LiYSe2 (R-3m, no. 166) by PBE => mean atomic volume 23.3 Å^3/atom
Li2PbO2 (Fdd2) by PBE => mean atomic volume 13.4 Å^3/atom
ZnCdS2 (P-4m2) by PBEsol => mean atomic volume 21.9 Å^3/atom
Rb2GeS3 (C2/m, no. 12) by r²SCAN => mean atomic volume 38.8 Å^3/atom
enargite Cu3AsS4 by r2SCAN+rVV10 => mean atomic volume 17.9 Å^3/atom [experiment: volume = 18.46 Å³/atom (diffraction)]
Au5Pd (R32, no. 155) by r²SCAN => mean atomic volume 17.1 Å^3/atom
LaBiO2Se (P4/mmm, no. 123) by r2SCAN+rVV10 => mean atomic volume 19.4 Å^3/atom
Na2SeO4 (Fddd), +1.6% uniaxial strain along [001] by PBE+D3(BJ) => mean atomic volume 14.3 Å^3/atom [experiment: unstrained Na2SeO4 (Fddd): volume = 13.94 Å³/atom (diffraction)]